First-principles data

crystal; symmetry; case; functional; remark; result; observed
SrF₂(111)/hexagonal MoTe₂(0001); -; -; r2SCAN+rVV10; -; "work of separation 0.255 J m-2; shortest interfacial contact distance 3.16 Å; interface dipole -0.159 eV"; -
orthorhombic FrAgF₄; Immm; -; r2SCAN + SOC; -; "spin splitting ΔEVB 0.00 meV; valence-band spin-splitting coefficient α 0.00 eV Å; CB spin splitting 0.00 meV; conduction-band spin-splitting coefficient α 0.00 eV Å"; -
monoclinic La₅O₂NS₄; C2/m; conduction electrons; r2SCAN + SOC; -; "peak thermoelectric power factor per relaxation time at 300 K 3.4 ×10¹⁰ W/(m K² s); peak thermoelectric power factor per relaxation time at 600 K 8.0 ×10¹⁰ W/(m K² s); peak thermoelectric power factor per relaxation time at 900 K 12 ×10¹⁰ W/(m K² s)"; -
orthorhombic Sc₆Ir₅Zn; Immm; -; r²SCAN; -; "modulus of rigidity 68.1 GPa; E-modulus 179 GPa; negative ratio of transverse to axial strain 0.31; ρ 10.7 g/cm3; modulus of hydrostatic compression 160 GPa; elastic anisotropy (universal index) 0.32"; -
hexagonal FrAs₄O₆Cl; P6/mmm; -; r2SCAN+rVV10; -; ab-plane hole mass 1.0 m₀; -
orthorhombic KBePO₄; Pna2₁; positive charge carriers (holes); r2SCAN + SOC; -; "thermopower at 600 K for a doping level of 1e+18 cm⁻³ 760 μV K⁻¹; thermopower at 600 K for a doping level of 1e+19 cm⁻³ 562 μV K⁻¹; thermopower at 600 K for a doping level of 1e+20 cm⁻³ 364 μV K⁻¹; thermopower at 600 K for a doping level of 1e+21 cm⁻³ 175 μV K⁻¹"; -
monoclinic TeO₂; C2/c; -; r2SCAN+rVV10; without LO-TO splitting; highest-frequency Γ mode without LO–TO splitting 699 1/cm; TeO2 (alpha-TeO2 tetragonal, P41212): highest zone-centre phonon = 784 cm⁻¹ (single crystal, polarized Raman)
trigonal Yb₂O₂S; P-3m1; -; r²SCAN; -; "convex hull distance ΔE_hull 0.0 meV atom⁻¹; energy of cohesion 5.61 eV atom⁻¹; ρ 8.75 g/cm3; ΔHf (incl. SOC) -3.125 eV atom⁻¹"; density = 8.69 g/cm³ (X-ray)
MgZnTe2; P-4m2; -; r²SCAN; -; formation energy from the elements -0.8 eV atom⁻¹; -
Sn(101)/RuAl(100), lattice match 3; -; -; r2SCAN+rVV10; -; "work of separation 4.28 J m-2; shortest interfacial contact distance 2.61 Å; ΔΦ (Sn relative to RuAl) -0.389 eV"; -
Mn2Ge; P63/mmc; -; WC; -; "mean density of states in a window of roughly ±0.2 eV centred on EF 0.948 states/eV per atom; degree of spin polarisation around EF -20.00 %; maximum atom-resolved spin moment 2.078 μB"; -
Pnma Mg2SiO4(101) on R-3m B6As(01-12); -; -; r2SCAN+rVV10 with HSE06 band edges; -; "barrier height for holes going from Mg₂SiO₄ to B₆As -2.92 eV; barrier height for electrons going from B₆As to Mg₂SiO₄ 0.468 eV"; -